DFT results

When Ba4PuS6 (space group R-3c) is calculated with r²SCAN+rVV10, the magnitude of the Pu spin magnetic moment with spin-orbit coupling is 3.77 μB. When CsGdMgS3 (space group Cmcm, #63) is calculated with r²SCAN+rVV10, the S 3p-band center vs. VBM (occupied states) is -1.38 eV. When AgO8Te2Y (space group I-4, #82) (at 600 K) is calculated with r²SCAN, the cubic anharmonic force as a percentage of the harmonic force at classical thermal displacements is 23, the percentage contribution of four-phonon processes to the scattering of heat-carrying phonons is 11 and the percentage contribution of tunneling to thermal conductivity is 39. We ran HSE on BaYCuTe3 (space group Cmcm) and found that its cell volume per atom is 31.5 A^3/atom. Measurements on BaYCuTe3 (Cmcm) find a volume of 30.44 Å³/atom (diffraction). When BaF8La2 (space group C2/m, #12) is calculated with r²SCAN, the F rms displacement from equilibrium along a, ⟨u_a²⟩^(1/2), at 298 K is 0.151 angstrom, the u_rms(F) along b at 298 K is 0.133 angstrom and the rms thermal displacement of F atoms parallel to c at 298 K is 0.136 angstrom. When Mo3Co2Si3 (space group Pm) is calculated with r²SCAN, the shear elastic modulus is 135 GPa and the E is 346 GPa. We ran r²SCAN on BaCuErS3 (space group Cmcm, #63) (at 600 K) and found that its cubic anharmonic force as a percentage of the harmonic force at classical thermal displacements is 27, its percentage contribution of four-phonon processes to the scattering of heat-carrying phonons is 23 and its percentage contribution of tunneling to thermal conductivity is 13. When AsIrSn (space group P2_1/c, #14) is calculated with r²SCAN, the interband contribution to ε_2 at 0.5 eV is 64, the interband contribution to ε_2 at 0.75 eV is 43, the interband contribution to ε_2 at 1 eV is 25, the interband contribution to ε_2 at 1.25 eV is 18, the interband contribution to ε_2 at 1.5 eV is 14 and the interband contribution to ε_2 at 2 eV is 9.6. We ran r²SCAN on Ruddlesden-Popper Ba2O4Zr (remark: without LO-TO splitting) and found that its top zone-centre optical mode is 533 cm-1. We ran r²SCAN on Ag2Zn(CO3)2 (space group R-3) and found that its Pugh's ratio B/G is 4.88, its v_l is 4.80 km/s, its S-wave velocity V_S is 1.93 km/s, its average elastic wave velocity v_m is 2.18 km/s, its Debye temperature θ_D is 291 K and its minimum lattice thermal conductivity is 0.97 W/mK. We ran rVV10 on SeSnTe (space group P-3m1, #164) (-3% biaxial strain in the (0001) plane) and found that its min. optical phonon freq. at Γ (imag. as negative) is 25.31 cm-1. We ran r²SCAN+U on Cs2F12PuV3 (space group C2/m, #12) and found that its cell volume per atom is 16.7 A^3/atom. We ran r²SCAN+rVV10 on RbV2PS10 (space group Pc) and found that its S 3p-band center vs. VBM (occupied states) is -3.37 eV. When N5Ta4 (space group I4/m, #87) is calculated with PBEsol with the coupling to phonons, the Sommerfeld constant γ is 5.91 mJ/(mol K²). When the bismuth self-interstitial (Bi_i) in monoclinic Bi4O12Ti3 is calculated with r²SCAN with HSE06 band edges (remark: From another starting structure this defect rearranged the whole cell, so a lower form exists, its energies are upper limits, and its levels may be wrong), the (3+/+) CTL above the VBM is 2.85 eV and the (3+/+) CTL below the CBM is 0.99 eV. When Au7Mn (space group I4/mmm, #139) is calculated with r²SCAN, the nearest-neighbour Au–Au distance is 2.86 angstrom and the nearest-neighbour Mn–Au distance is 2.86 angstrom.